{"compound": "pyrochlore Cd2Ru2O7", "method": "r2SCAN", "maximum local spin magnetic moment μ_spin within a sphere [μB]": 1.34, "energy change from the most favourable altermagnetic order to the most favourable competing order [meV per magnetic atom]": -12}
{"compound": "TlCrSnS4", "space_group": "Pm", "method": "r2SCAN+rVV10", "maximum local spin magnetic moment μ_spin within a sphere [μB]": 2.75}
{"compound": "Cs5USe5 (cesium uranium selenide)", "space_group": "#12", "method": "r2SCAN+rVV10", "maximum local spin magnetic moment μ_spin within a sphere [μB]": 1.39}
{"compound": "CaFeOSe", "space_group": "#62", "lab value": "CaFeOSe (Cmc21): ordered moment = 3.52 μB (for Fe, 5 K, powder neutron diffraction)", "method": "r2SCAN", "maximum local spin magnetic moment μ_spin within a sphere [μB]": 3.03, "energy change from the most favourable altermagnetic order to the most favourable competing order [meV per magnetic atom]": -1.7}
{"compound": "Cr3C (chromium carbide)", "space_group": "#63", "method": "r2SCAN", "maximum local spin magnetic moment μ_spin within a sphere [μB]": 1.81}
{"compound": "CaCoGe2O6", "space_group": "#15", "lab value": "ordered moment = 3.28 μB (for Co, 1.4 K, neutron powder diffraction)", "method": "r2SCAN+U", "maximum local spin magnetic moment μ_spin within a sphere [μB]": 2.62}
{"compound": "V2Se", "space_group": "C2/m", "method": "r2SCAN", "maximum local spin magnetic moment μ_spin within a sphere [μB]": 1.61}
{"compound": "CsKCoBr4 (cesium potassium cobalt bromide)", "space_group": "#11", "method": "r2SCAN+U+rVV10", "maximum local spin magnetic moment μ_spin within a sphere [μB]": 2.58}
{"compound": "Tl2VBr4Cl2", "space_group": "#12", "method": "r2SCAN+U+rVV10", "maximum local spin magnetic moment μ_spin within a sphere [μB]": 1.00}
{"compound": "BiCoO3 (bismuth cobalt oxide)", "space_group": "#62", "lab value": "BiCoO3 (tetragonal, P4mm): ordered moment = 3.24 μB (for Co)", "method": "r2SCAN+U", "maximum local spin magnetic moment μ_spin within a sphere [μB]": 2.90, "mean spin splitting ⟨ΔE_s⟩ of the filled bands (topmost 1 eV) [eV]": 0.038, "splitting between spin-up and spin-down bands averaged over the bottom 1 eV of empty states [eV]": 0.014}
{"compound": "Cu(AsF6)F", "space_group": "#74", "method": "r2SCAN", "maximum local spin magnetic moment μ_spin within a sphere [μB]": 0.75, "mean spin splitting ⟨ΔE_s⟩ of the filled bands (topmost 1 eV) [eV]": 0.005, "splitting between spin-up and spin-down bands averaged over the bottom 1 eV of empty states [eV]": 0.019, "energy change from the most favourable altermagnetic order to the most favourable competing order [meV per magnetic atom]": 0.0}
{"compound": "K2TlUS4 (potassium thallium uranium sulfide)", "space_group": "#10", "method": "r2SCAN+rVV10", "maximum local spin magnetic moment μ_spin within a sphere [μB]": 1.20}
{"compound": "intermetallic MoMnAl2", "space_group": "#99", "method": "r2SCAN", "maximum local spin magnetic moment μ_spin within a sphere [μB]": 0.42}
{"compound": "intermetallic CaLaY", "space_group": "#129", "method": "r2SCAN", "maximum local spin magnetic moment μ_spin within a sphere [μB]": 0.59}
{"compound": "Ce2WC2", "space_group": "P42/mnm", "method": "r2SCAN", "maximum local spin magnetic moment μ_spin within a sphere [μB]": 0.46, "energy change from the most favourable altermagnetic order to the most favourable competing order [meV per magnetic atom]": -21}
{"compound": "intermetallic Ta2FePt", "space_group": "#123", "method": "r2SCAN", "maximum local spin magnetic moment μ_spin within a sphere [μB]": 1.63}
{"compound": "intermetallic Co4RhIr3", "space_group": "#12", "method": "r2SCAN", "maximum local spin magnetic moment μ_spin within a sphere [μB]": 2.04}
{"compound": "AgCu2MgO2(SeO4)2", "space_group": "#1", "method": "r2SCAN+U", "maximum local spin magnetic moment μ_spin within a sphere [μB]": 0.68, "energy change from the most favourable altermagnetic order to the most favourable competing order [meV per magnetic atom]": -90}
{"compound": "Fe3GeC", "space_group": "#15", "method": "r2SCAN", "maximum local spin magnetic moment μ_spin within a sphere [μB]": 2.23, "energy change from the most favourable altermagnetic order to the most favourable competing order [meV per magnetic atom]": -17}
{"compound": "RbLiNpO3", "space_group": "Cmcm", "method": "r2SCAN+U", "maximum local spin magnetic moment μ_spin within a sphere [μB]": 2.63, "mean spin splitting ⟨ΔE_s⟩ of the filled bands (topmost 1 eV) [eV]": 0.001, "splitting between spin-up and spin-down bands averaged over the bottom 1 eV of empty states [eV]": 0.002, "energy change from the most favourable altermagnetic order to the most favourable competing order [meV per magnetic atom]": 0.0}
{"compound": "C3H8CoN2O6", "space_group": "#19", "method": "r2SCAN+U+rVV10", "maximum local spin magnetic moment μ_spin within a sphere [μB]": 2.62, "mean spin splitting ⟨ΔE_s⟩ of the filled bands (topmost 1 eV) [eV]": 0.012, "splitting between spin-up and spin-down bands averaged over the bottom 1 eV of empty states [eV]": 0.003, "energy change from the most favourable altermagnetic order to the most favourable competing order [meV per magnetic atom]": 1.0}
{"compound": "ordered CsHg0.5Zn1.5F6", "space_group": "#12", "method": "r2SCAN", "maximum local spin magnetic moment μ_spin within a sphere [μB]": 0.31}
{"compound": "Mg4MnSe5", "space_group": "I-4", "method": "r2SCAN+rVV10", "maximum local spin magnetic moment μ_spin within a sphere [μB]": 4.32}
{"compound": "Sr4Co3C5 (strontium cobalt carbide)", "space_group": "#2", "method": "r2SCAN", "maximum local spin magnetic moment μ_spin within a sphere [μB]": 1.58}